Crystal  Space group  Case  experimental value  Functional  Remark  Result
InSnTaO₆  P312, No. 149  -  -  r2SCAN  -  formation energy per atom -2.3 eV atom⁻¹
Fe₄Pt₅Ag  P4/mmm, No. 123  -  -  r2SCAN  -  density of electronic states at εF 0.63 per eV per atom
CsKSn₂Bi₂  P3m1, No. 156  -  -  r²SCAN+rVV10  -  energy separation ΔE to the next valence band 0.59 eV
alpha-SnS  Pnma  -1.2% biaxial strain in the (010) plane  unstrained SnS (Pnma): volume = 24.54 Å³/atom (diffraction)  MACE-MPA-0 (machine-learned potential)  -  volume per atom 26 Å³ per atom
TiSnO₄  Pca2₁, No. 29  (2,2) superlattice  -  HSE06  -  theoretical bandgap energy 4.4 eV
CsRb2BiBr6  P21/c  -  -  r²SCAN+rVV10  -  mean Cs Bader volume 39.6 Å³; mean Rb Bader volume 29.6 Å³; mean Bi Bader volume 21.9 Å³; mean Br Bader volume 44.1 Å³
CaPbF₆  Fm-3m, No. 225  6 GPa  -  r2SCAN  without LO-TO splitting  highest phonon wavenumber at q = 0 (without LO–TO splitting) 654 1/cm
Cu₂GaAlTe₄  I-4, No. 82  -  -  r²SCAN + spin-orbit coupling  The undoped crystal's own electrons and holes change the coefficient by 10 μV/K or more up to 10¹⁸ per cm³ at 900 K, and the second set's often at heavier doping and lower temperature too. Those values hang on the gap, and on giving electrons and holes the same relaxation time. r2SCAN usually makes a gap too narrow. HSE06 gives these bands a gap of 1.39 eV  intrinsic electrical conductivity divided by the relaxation time at 600 K 0.0014 ×10¹⁸ per Ω m s; intrinsic electrical conductivity divided by the relaxation time at 900 K 0.040 ×10¹⁸ per Ω m s
Ca₃La₂Mg₄  P-3m1, No. 164  -  -  r2SCAN  -  formation energy per atom -0.1 eV atom⁻¹
ordered Mg₀.₅Cd₀.₅Te  P-4m2, No. 115  substitutional fluorine on the tellurium site, under the most favorable growth conditions for the defect  -  r²SCAN+rVV10 with HSE06 band edges  -  formation energy at the VBM for charge state +1 0.45 eV; formation energy at the VBM for charge state -1 3.45 eV
HfTi₂S₆  P-31m, No. 162  T/K = 300  -  r²SCAN+rVV10  -  median group speed of heat-carrying modes in the direction of poorest heat conduction 2.0 km/s; median τ of heat-carrying phonons along the direction of lowest κ 110 ps
bixbyite In₂O₃  Ia-3, No. 206  migration of the beryllium interstitial, doubly positive  -  HSE06  -  migration barrier for 3D percolation 1.81 eV
La₆Mg₂₃Ir  Fm-3m, No. 225  -  -  r2SCAN  -  DOS at EF with SOC 0.79 per eV per atom; cohesive energy per atom with spin-orbit coupling (SOC) 2.48 eV atom⁻¹
Ge5Si3C6  Cm  -  -  PBEsol  -  density of states N(E) averaged over approximately EF ± 0.4 eV 0.107 states/eV per atom
YFe₈Al₄  I4/mmm, No. 139  -  -  r2SCAN  -  on-site magnetic moment m_Y -0.26 Bohr magnetons; on-site magnetic moment m_Al -0.13 Bohr magnetons
AcAlIrO6  P312  -  -  r2SCAN  -  effective mass of holes in the a–b plane 20 mₑ; c-axis hole mass mh,c 20 mₑ
Sr₂Ag₂TeSeF₂  P4mm, No. 99  -  -  r2SCAN  -  energy separation ΔE to the next valence band 0.00 eV
InAl₂BP₄  Pm, No. 6  substitutional silicon on the phosphorus site (site 4 of 4), 1 of 16 replaced  -  r²SCAN+rVV10  -  theoretical maximum gap around the Fermi energy 0.650 eV; theoretical energy gap between occupied and unoccupied states 0.000 eV
AgHg2BS4  Pmn21  -  -  r2SCAN  -  energy separation ΔE to the next valence band 0.00 eV
MgZr₂Pt₄Zn  R-3m, No. 166  -  -  HSE06  -  theoretical bandgap energy 0.0 eV
Zr4GeSi  P4/mcc  neutral Kr interstitial, 24-atom cell  -  WC  -  density of states N(E) averaged over approximately EF ± 0.4 eV 0.562 states/eV per atom
amorphous hafnium zirconium tantalum niobium oxide (Hf₀.₃₈Zr₀.₂₄Ta₀.₂₁Nb₀.₁₇O₂.₁₉)  -  -  -  r²SCAN+rVV10  a learned potential made the glass  dielectric constant (electronic part) 4.59; static dielectric constant 22.6
CaCoGe3  I4mm  -  -  r2SCAN  -  formation energy per atom -0.3 eV atom⁻¹
Ba₂CaAg₂CuF₁₄  C2/c, No. 15  -  -  r²SCAN+U  -  Ag 4d orbital occupancy per atom 8.9; normalized first moment of the occupied Ag 4d projected density of states about the VBM -3.66 eV; Ba 5p orbital occupancy per atom 6.0; normalized first moment of the occupied Ba 5p projected density of states about the VBM -9.54 eV; Cu 3d orbital occupancy per atom 9.1; normalized first moment of the occupied Cu 3d projected density of states about the VBM -2.57 eV
RbTlMnSe₂  C2/m, No. 12  -  -  r²SCAN+rVV10  -  electron effective mass for density of states calculations 1.6 mₑ; effective conduction band density of states (300 K) 5.3e+19 cm^-3; CB1–CB2 separation within the CBM spin channel 0.54 eV; hole eff. mass 2.9 mₑ; mh* (DOS) 5.3 mₑ; effective density of states in the valence band at room temperature 3e+20 cm^-3
SrAu₂Zn₉  I4₁/amd, No. 141  -  -  r2SCAN  -  magnetic moment per atom 0.0 μB/atom
K₂LiGaF₆  Fm-3m, No. 225  fluorine vacancy defect  -  r²SCAN with HSE06 band edges  -  zero-phonon line (ZPL) for hole capture at q = 0 6.19 eV; structural relaxation energy after a defect of charge 0 captures a hole 2.39 eV; mean energy of the phonons coupled to hole capture by a centre of charge 0 45 meV; S (Huang–Rhys, lower bound) for h⁺ capture at q = 0 53.1; classical hole capture barrier from the configuration coordinate diagram (initial charge 0) 1.51 eV; luminescence peak if a centre of charge 0 captures a hole radiatively 3.80 eV
skutterudite IrAs₃  -  (110)-oriented surface, terminated by a half-occupied layer of As over 2 As, from the bulk band edges  -  HSE06  -  surface EA 3.8 eV
Zr₂Au₄Al₃  Cmce, No. 64  -  -  r2SCAN  -  density of electronic states at εF 0.51 per eV per atom
Rb₃Cr₂NpSe₆  C2/m, No. 12  -  -  r²SCAN+rVV10 shifted to the HSE06 gap  -  theoretical energy difference ΔE (absorption onset minus band gap) 0.10 eV; absorption threshold for vertical transitions at α = 10 μm⁻¹ 1.48 eV; optical absorption coefficient for vertical transitions at a wavelength of 589 nm 19 per μm; ideal solar cell efficiency η (thickness L = 0.5 μm, direct absorption) 30.0 %
Y₇In₃C₂  Cmmm, No. 65  -  -  r2SCAN  -  worst-axis resistivity scaling figure of merit ρ0 × λ 50.8 ×10⁻¹⁶ Ω m²
La₄Pd₂Cu₅  P2/m, No. 10  -  -  r2SCAN  -  volume-normalised absorption cross-section of a small spherical particle in water over 400–700 nm 20 μm²/μm³; volume-normalised absorption cross-section of a small spherical particle in water over 700–1350 nm 5.9 μm²/μm³